First-principles data

formula  space group  case  functional  remark  result  experimental value
tetragonal Ca2Pd3AuSn4  P-4m2  -  DFT-r2SCAN  -  small-sphere absorption in water over the 400–700 nm range 33 μm²/μm³; small-sphere absorption in water over the 700–1350 nm range 4.6 μm²/μm³  -
tetragonal BaSrCa2P2O  I4mm  -  DFT-r2SCAN  -  density 3.670 g/cc; average nearest-neighbor distance ⟨dNN⟩ 2.671 angstrom; lattice parameter a 4.613 angstrom; unit-cell edge length c 16.29 angstrom; average P-site bond length (9 nearest neighbors) 3.228 angstrom  -
orthorhombic gallium(III) selenide  -  -  r2SCAN+rVV10  -  rate of change of the top mode's frequency with pressure 4.1 cm-1/GPa; γi of the highest-frequency mode 0.53; lowest Grüneisen parameter among modes from 50 cm-1 upward 0.1; bulk modulus of elasticity 37 GPa  Ga2Se3 (Cc): bulk modulus 51 GPa (powder, high-pressure X-ray diffraction)
monoclinic SrYCuS3  P21/m  -  DFT-r2SCAN  -  Sr phonon band center 112 cm^-1; Y phonon band center 152 cm^-1; Cu phonon band center 113 cm^-1; S phonon band center 230 cm^-1  -
tetragonal CuMg3O4  I4/mcm  -  DFT-r2SCAN  -  density 4.49 g/cc; energy relative to the most stable decomposition products 20 meV atom⁻¹; energy of cohesion 4.95 eV/atom  -
Fe8Si  I4/mmm  no spin  DFT-r2SCAN  -  electronic density of states near the Fermi level (within about 0.4 eV) 1.402 states/eV per atom; ΔE relative to the FM-initialized calculation 622.6 meV per Fe atom  -
N  R-3c  -  r2SCAN+rVV10  -  elastic shear modulus 1.3 GPa; Young's modulus E 3.5 GPa; transverse contraction ratio 0.32; density 1.15 g/cc; bulk modulus −V(∂P/∂V) 3.2 GPa; universal elastic anisotropy index 0.12  bulk modulus 2.98 GPa (hexagonal ε, high-pressure phase, extrapolated to zero pressure, diamond anvil XRD); N2 (solid): density 1.026 g/cm³ (solid)
tetragonal Mg2Zn3SeS4  I-4m2  Mg-on-Zn antisite defect, 4e (0, 0, 0.41), under optimal growth conditions for forming this defect  r2SCAN with HSE06 band edges  -  formation energy (charge +2, Fermi level at VBM) 0.81 eV; formation energy (charge 0, Fermi level at VBM) 0.02 eV  -
EuAmZr2O7  Imma  -  DFT-r2SCAN  -  Eu local moment 6.17 μ_B; Am local moment 5.22 μ_B  -
HfRhIrZn  F-43m  -  DFT-r2SCAN  -  electron–phonon coupling constant λ 0.06; relative contribution of the three lowest phonon branches to λ 54 %; SC transition temperature (Tc) 0.00 K; superconducting Tc from anisotropic theory 0.00 K; phonon-enhanced Sommerfeld coefficient 0.97 mJ/(K² mol of formula units); DOS at EF summed over both spin channels 0.10 per eV per atom  -
tetragonal Hf2Zr2O  P4/mmm  -  DFT-r2SCAN  -  O quadrupolar coupling magnitude 0.126 MHz; O NQR frequency ν_NQR (highest line) 0.038 MHz  -
monoclinic Li3HoEr2Te6  C2/m  -  r2SCAN+rVV10 shifted to the HSE06 gap  -  static refractive index n(0) 2.76; high-frequency dielectric constant 7.61; refractive index n (λ = 589 nm) 3.12; optical birefringence (λ → ∞) 0.136; optical birefringence at 589 nm 0.261; direct absorption onset at α = 1 μm⁻¹ 2.88 eV  -
RuAsSe  P21/c  -  PET-MAD-S 1.6 (machine-learned potential)  -  lowest zone-centre optic mode frequency (negative when imaginary) 111.7 cm^-1  -
Ca3Ga3Ge2  Cmcm  -  DFT-r2SCAN  -  Ca 3d partial density of states at the Fermi level per eV per Ca atom 0.32; Ga 4s partial density of states at the Fermi level per eV per Ga atom 0.026; Ga 4p partial density of states at the Fermi level per eV per Ga atom 0.29; Ge 4s partial density of states at the Fermi level per eV per Ge atom 0.024; Ge 4p partial density of states at the Fermi level per eV per Ge atom 0.13  -
trigonal CsZnAlF6  P312  -  DFT-PBEsol  -  formation energy per atom -3.02 eV/atom  -
BaPdNp2S4  Cmcm  -  DFT-r2SCAN  -  me* 0.90 m0  -
monoclinic MgGe2I6  C2/m  -  rVV10  -  bulk modulus B0 19 GPa  -
cubic IrRuZnGa  F-43m  under biaxial strain of +2% in the (110) plane  DFT-PBEsol  -  electronic density of states near the Fermi level (within about 0.2 eV) 0.959 states/eV per atom; mean carrier speed at the Fermi energy 4.241 10⁵ m/s; strain energy 12.33 meV atom⁻¹; mean biaxial stress (tension positive) 7.234 GPa  -
rhombohedral KCa2InBr6  R3  -  DFT (LDA)  -  formation energy per atom -2.03 eV/atom  -
Ni3S2(10-11) [R32]/Ca4P2O(001) [I4/mmm] junction  -  -  r2SCAN+rVV10  this method failed a lab check: work of separation  work of separation W_sep 1.30 J/m²  -
monoclinic Zr6P2S  C2/m  -  DFT-r2SCAN  -  Zr 4d partial density of states at the Fermi level per eV per Zr atom 0.93; P 3p partial density of states at the Fermi level per eV per P atom 0.080; S 3p partial density of states at the Fermi level per eV per S atom 0.064  -
InGaSSe  -  2D slab, in-plane εxx = εyy = +1.5%  WC  -  directionally averaged hole effective mass (harmonic mean) 0.587 m0  -
orthorhombic NaGe2N3  Cmc21  -  DFT-r2SCAN  signs depend on the cell's orientation  piezoelectric coefficient d15 6.1 pC/N; piezoelectric coefficient d24 0.4 pC/N; piezoelectric coefficient d31 1.7 pC/N; piezoelectric coefficient d32 0.5 pC/N; piezoelectric coefficient d33 -2.5 pC/N  -
Y4AuTe2S  P2/m  -  r2SCAN+rVV10  -  small-sphere absorption in water over the 400–700 nm range 19 μm²/μm³; small-sphere absorption in water over the 700–1350 nm range 12 μm²/μm³  -